1. CdPtCl4 (P-42c): HSE06 calculated direct band gap 2.44 eV
2. CaB$_2$C$_2$ (I4/mcm): r2SCAN+rVV10 calculated direct band gap 1.02 eV
3. Cs2Ta3I6Cl3 (R-3): HSE06 calculated direct band gap 1.91 eV, calculated E$_g$^SOC 1.81 eV
4. Pb$_2$HfTiO$_6$ (P4mm): HSE06 calculated direct band gap 3.90 eV
5. TiGe$_2$F$_6$ (C2/m): HSE06 calculated direct band gap 0.33 eV
6. CdBe$_2$Br$_6$ (Pmm2): HSE06 calculated direct band gap 3.88 eV
7. Li$_4$N$_2$(CN$_2$) (P4/mmm): r2SCAN calculated direct band gap 2.14 eV
8. Li$_2$Ag$_2$IrO$_4$ (P4$_2$/m): r2SCAN calculated direct band gap 0.59 eV
9. KCuBeSiSe4 (Ama2): HSE06 calculated direct band gap 2.35 eV
10. Na$_2$MgGeS$_4$ (I$\bar{4}$): HSE06 calculated direct band gap 3.87 eV
11. HfZrO2Se2 (P21): HSE06 calculated direct band gap 3.71 eV
12. Zn$_2$FeO$_3$ (Cmc2$_1$): HSE06 calculated direct band gap 0.75 eV, theoretical density 5.34 g/cc
13. La$_2$CeO$_5$ (R$\bar{3}$m): HSE06 calculated direct band gap 3.67 eV
14. hexagonal Rb$_3$Bi: HSE06 calculated direct band gap 0.39 eV
15. Sr2YPO6 (Fm-3m): HSE06 calculated direct band gap 6.31 eV
16. rhombohedral perovskite BiAlO$_3$: r2SCAN calculated direct band gap 3.53 eV, calculated E$_g$^SOC 3.03 eV
17. LuOAt (P4/nmm): HSE06+D3 calculated direct band gap 3.67 eV, theoretical density 9.75 g/cc, energy above the lowest-energy combination of other phases -121 meV atom⁻¹
18. chalcopyrite-type ZnSiP$_2$: HSE06+D3 calculated direct band gap 1.92 eV, theoretical density 3.50 g/cc, energy above the lowest-energy combination of other phases -146 meV atom⁻¹; vs measured: smallest direct gap = 2.98 eV (chalcopyrite, A transition, pseudodirect material), density = 3.391 g/cm³ (chalcopyrite, X-ray)
19. hexagonal diamond Si (P6$_3$/mmc): HSE06 calculated direct band gap 1.69 eV; vs measured: Si (phase not stated): smallest direct gap = 3.4 eV (4.2 K, at the Γ point)
20. Na$_2$W$_5$O$_{16}$ (Fmm2): r2SCAN calculated direct band gap 2.50 eV
21. Zn$_3$In$_2$O$_6$ (R3m): PBE calculated direct band gap 0.61 eV; vs measured: Zn3In2O6 (lamellar, wurtzite-type ZnO slabs interspersed with InO3 lamella, R-3m): band gap = 2.6 eV
22. Sr$_2$SnSe$_3$ (Imm2): HSE06 calculated direct band gap 1.07 eV, calculated E$_g$^SOC 1.03 eV
23. Rb$_5$In$_4$I$_9$ (P$\bar{3}$m1): r2SCAN calculated direct band gap 2.97 eV
24. Tl$_4$(CO$_3$)F$_2$ (Cm): HSE06 calculated direct band gap 3.10 eV
25. Y3N2Br3 (C2/m): HSE06 calculated direct band gap 3.06 eV, theoretical density 4.57 g/cc, energy above the lowest-energy combination of other phases 58 meV atom⁻¹
26. La$_3$WO$_6$(BO$_3$) (P6$_3$): HSE06 calculated direct band gap 4.88 eV
27. Lu$_2$MgTiO$_6$ (P2$_1$/c): HSE06 calculated direct band gap 5.16 eV
28. SiOSe (P2$_1$/c): HSE06 calculated direct band gap 4.61 eV
29. LaPO$_4$ (I$\bar{4}$2m): HSE06 calculated direct band gap 6.80 eV; vs measured: LaPO4 (P21/c): optical gap = 8.0 eV (host exciton creation energy near 10 K)
30. Fe$_2$(NH$_2$)F$_5$ (C2): r2SCAN+U calculated direct band gap 2.87 eV
31. NaLiPb2F6 (R3): HSE06 calculated direct band gap 5.80 eV
32. Na4Cu2S3 (C2/m): HSE06 calculated direct band gap 2.81 eV